{"formula": "Ba₂Gd₂Si₄O₁₃", "sg": "No. 15", "xc": "r2SCAN", "V/N [A^3/atom]": 13.7, "experiment": "volume 13.62 Å³/atom (293 K, diffraction)"}
{"formula": "Zr₆CBi", "sg": "No. 148", "xc": "AM05", "V/N [A^3/atom]": 20.7}
{"formula": "LiSr₃Cd", "sg": "No. 63", "xc": "r2SCAN+rVV10", "V/N [A^3/atom]": 38.3}
{"formula": "Zr₂Pd₃In", "sg": "No. 164", "xc": "r2SCAN", "V/N [A^3/atom]": 18.3}
{"formula": "Cu₂GaBTe₄", "sg": "No. 82", "case": "ε_[100] = -0.5%, uniaxial", "xc": "PBEsol", "V/N [A^3/atom]": 23.8}
{"formula": "La₂Fe₅Co₁₂", "sg": "No. 166", "xc": "r2SCAN", "V/N [A^3/atom]": 13.5}
{"formula": "NaLiV2S4", "sg": "P-3m1", "xc": "HSE06", "V/N [A^3/atom]": 15.0}
{"formula": "CsLiCdO₂", "sg": "No. 156", "xc": "MACE-MPA-0 (machine-learned potential)", "V/N [A^3/atom]": 17.5}
{"formula": "silver indium selenide", "sg": "No. 166", "case": "ε_[11̄00] = +0.75%, uniaxial", "xc": "HSEsol", "V/N [A^3/atom]": 21.9, "experiment": "unstrained AgInSe2 (I-42d): volume 27.27 Å³/atom (diffraction)"}
{"formula": "ordered Mg₀.₂₅Zn₀.₇₅S", "sg": "No. 121", "xc": "r2SCAN", "V/N [A^3/atom]": 20.3}
{"formula": "Ag₃PtF₈", "sg": "No. 21", "xc": "r2SCAN", "V/N [A^3/atom]": 17.5}
{"formula": "Zr6MnBi2", "sg": "P-62m", "xc": "r2SCAN", "V/N [A^3/atom]": 22.7}